## Y3RuPt2InSn2 (space group Amm2)
r²SCAN results
principal component of the electric field gradient at the ruthenium site: 10.5 ×10²¹ V/m²
Ru quadrupolar coupling constant C_Q (absolute value): 116 MHz
highest Ru NQR frequency: 34.8 MHz
principal component of the electric field gradient at the indium site: 4.69 ×10²¹ V/m²
indium electric field gradient (EFG) asymmetry parameter: 0.28

## GaInCu₂Pd₂Zr₂ (space group P-4m2)
r²SCAN results
unscreened Drude plasma energy: 3.74 eV
minimum unscreened ħω_p over polarizations: 3.58 eV
lowest volume plasmon energy E_p: 13.64 eV
LSPR quality factor −ε′/ε″ (λ = 633 nm): 0.00
solar absorptance of an opaque sample: 49 %
visible light transmittance of a 10 nm film: 35 %

## CdTe (space group P6₃/m)
r2SCAN+rVV10 results
shear elastic modulus: 6.5 GPa
Young's modulus (Y): 18.2 GPa
lateral contraction ratio ν: 0.40
volumetric mass density: 4.70 g cm⁻³
B: 29.7 GPa
universal anisotropy factor A_U: 0.24
lab value: CdTe (F-43m): shear modulus = 14 GPa (polycrystal, 298 K), density = 5.85 g/cm³ (300 K); CdTe (zincblende, F-43m): Young's modulus = 37 GPa, Poisson's ratio = 0.41, bulk modulus = 42 GPa (powder, high-pressure XRD)

## RhNiHf₂ (space group P2₁/m)
r²SCAN results
imaginary part of the interband dielectric function at 0.5 eV: 64
imaginary part of the interband dielectric function at 0.75 eV: 53
imaginary part of the interband dielectric function at 1 eV: 40
imaginary part of the interband dielectric function at 1.25 eV: 30
imaginary part of the interband dielectric function at 1.5 eV: 25
imaginary part of the interband dielectric function at 2 eV: 21